{"compound": "Pt2In3", "space_group": "P-3m1, #164", "method": "PBEsol", "average volume per atom [Å^3/atom]": 19.8}
{"compound": "A15 Ti3Ir", "lab value": "volume 15.64 Å³/atom (diffraction)", "method": "PBEsol", "average volume per atom [Å^3/atom]": 15.2}
{"compound": "LiScNi2Sb2", "space_group": "P-4m2, #115", "method": "r2SCAN+rVV10", "average volume per atom [Å^3/atom]": 17.9}
{"compound": "cubic strontium fluoride", "system": "at 10 GPa", "lab value": "SrF2 (Fm-3m) at ambient pressure: volume 15.54 Å³/atom (diffraction)", "method": "SCAN", "average volume per atom [Å^3/atom]": 14.5}
{"compound": "yuanjiangite (AuSn)", "system": "(11-20) in-plane biaxial strain of -1.6%", "lab value": "unstrained AuSn (P63/mmc): volume 22.35 Å³/atom (diffraction)", "method": "PBEsol", "average volume per atom [Å^3/atom]": 22.2}
{"compound": "RbK3Br4", "space_group": "Pm-3m", "method": "PET-OMAD-S (machine-learned potential)", "average volume per atom [Å^3/atom]": 36.5}
{"compound": "CsMn2SnO6", "space_group": "Pm, #6", "method": "PBE", "average volume per atom [Å^3/atom]": 17.4}
{"compound": "KAu4Sn2", "space_group": "I4/mcm, #140", "lab value": "KAu4Sn2 (I-4c2): volume 22.86 Å³/atom (diffraction)", "method": "PBE", "average volume per atom [Å^3/atom]": 24.6}